{"formula": "CaRh2P2", "sg": "I4/mmm", "case": "element: Rh", "xc": "r²SCAN, initial state alone", "mean initial-state E_B(Rh 3d5/2) [eV]": 307.21, "site-to-site spread (max − min) of Rh 3d5/2 binding energies in the initial-state approximation [eV]": 0.00}
{"formula": "hexagonal Y2ScH3Te3", "sg": "P-62m, hexagonal", "xc": "an optimally tuned hybrid with spin-orbit coupling", "calculated bandgap [eV]": 1.88}
{"formula": "YScAlN3", "sg": "P3m1", "case": "-3% biaxial strain in the (0001) plane", "xc": "SevenNet-l3i5 (machine-learned potential)", "strain energy [meV per atom]": 26.04, "average of the two in-plane principal stresses (tension taken as positive) [GPa]": -12.50}
{"formula": "tetragonal Li3NiO4", "sg": "P4_12_12, tetragonal", "xc": "r²SCAN+U", "volumetric mass density [g/cm³]": 3.71, "ΔE vs. competing phases [meV per atom]": 121}
{"formula": "trigonal Co2Pd2SiGe", "sg": "P3m1, trigonal", "xc": "GGA-PBE", "electronic density of states near the Fermi level (within about 0.2 eV) [states/eV per atom]": 0.789}
{"formula": "fcc Ir", "expt.": "Poisson's ratio = 0.2495 (298 K, quasi-isotropic), longitudinal speed of sound = 5380 m/s (fcc, 293 K), transverse speed of sound = 3050 m/s (fcc), Debye temperature = 420 K (calorimetric, limit T to 0 K)", "xc": "PET-OMAD-S (machine-learned potential)", "Hill-averaged Poisson ratio": 0.225, "isotropic aggregate V_P [km/s]": 5.675, "aggregate shear-wave velocity V_S [km/s]": 3.382, "θ_D from elastic constants [K]": 462.1}
{"formula": "L10 TiIr", "xc": "r2SCAN meta-GGA", "volumetric mass density [g/cm³]": 13.41, "atomisation energy per atom [eV atom⁻¹]": 6.84, "Fermi-level density of states [per eV per atom]": 0.93}
{"formula": "tetragonal PbSnTi2O6", "sg": "P4/mmm, tetragonal", "case": "lattice parameters set to PbSnZr2O6 values", "xc": "MACE-MPA-0 (machine-learned potential)", "lowest optical-branch frequency at the BZ center (negative for an imaginary mode) [cm^-1]": -345.8}
{"formula": "monoclinic BiSb3Se3Te3", "sg": "Cm, monoclinic", "case": "two-dimensional structure, 1 ML", "xc": "PET-OMAD-S+D3(BJ) (machine-learned potential)", "cleaving energy [J/m^2]": 0.71}
{"formula": "LiGaGe-type LiZnSb", "xc": "r2SCAN meta-GGA", "calculated bandgap [eV]": 0.81}
{"formula": "trigonal Li3PdH4", "sg": "P-3m1, trigonal", "xc": "GGA-PBEsol", "formation energy [eV atom⁻¹]": -0.36}
{"formula": "hexagonal ScAuGe", "sg": "P6_3mc, hexagonal", "xc": "r2SCAN meta-GGA", "remark": "doubtful", "electronic density of states near the Fermi level (within about 0.2 eV) [states/eV per atom]": 0.136}
{"formula": "Tl4Ga4Se6TeS", "sg": "Amm2", "xc": "GGA-PBEsol", "calculated minimum direct band gap [eV]": 0.519}
{"formula": "2H ε-GaSe", "case": "two-dimensional structure, 1 ML", "xc": "PBE+D3(BJ)", "cleaving energy [J/m^2]": 0.30}
{"formula": "orthorhombic NaCdVO4", "sg": "Cmcm, orthorhombic", "expt.": "volume = 13.19 Å³/atom (diffraction)", "xc": "the RPA on the volume (on PBEsol's orbitals)", "equilibrium volume V_0 within the random phase approximation (RPA) [A^3/atom]": 13.50}
{"formula": "tetragonal Fe3Cu5", "sg": "P4mm, tetragonal", "xc": "EAM (force field)", "G_VRH [GPa]": 37.58, "polycrystalline Young's modulus (Hill) [GPa]": 102.8, "Hill-averaged Poisson ratio": 0.368}
{"formula": "monoclinic HfTaS2Se2", "sg": "Pm, monoclinic", "xc": "PBE+D3(BJ)", "formation energy [eV atom⁻¹]": -1.22}
{"formula": "tetragonal Mg3ZrHg5", "sg": "I4mm, tetragonal", "xc": "PBEsol, quasi-harmonic to first order", "direction-averaged linear CTE at 300 K from PBEsol [ppm/°C]": 22.4, "PBEsol Grüneisen parameter γ at 300 K": 2.25, "thermal pressure coefficient αK_T at 300 K (PBEsol) [MPa/K]": 4.46}
{"formula": "rhombohedral BaBe2O3", "sg": "R3, rhombohedral", "xc": "diffusion Monte Carlo on cohesion (with LDA's fixed nodes)", "diffusion Monte Carlo cohesive energy [eV atom⁻¹]": 5.73}
{"formula": "monoclinic VF4", "sg": "P2_1/c, monoclinic", "xc": "r²SCAN+U+rVV10", "maximum altermagnetic spin splitting [eV]": 0.04, "average altermagnetic spin splitting [eV]": 0.015, "energy by which the lowest altermagnetic ordering is favored over its best non-AM competitor [meV per magnetic atom]": 0.0}
{"formula": "tetragonal NbTi3N4", "sg": "P4/mmm, tetragonal", "xc": "GGA-PBEsol", "lowest optical-branch frequency at the BZ center (negative for an imaginary mode) [cm^-1]": 152.4}
{"formula": "CaAc2O3Te", "sg": "C2/m", "xc": "r²SCAN, averaged at 300 K", "mean hole effective mass m_h* [mₑ]": 0.60}
{"formula": "NaMg2Zn2Sb3", "sg": "R-3m", "xc": "r²SCAN+rVV10", "bulk modulus B_0 [GPa]": 34}
{"formula": "rutile SnO2", "expt.": "volume = 11.91 Å³/atom (diffraction)", "xc": "GGA-PBEsol", "volume [A^3/atom]": 12.2}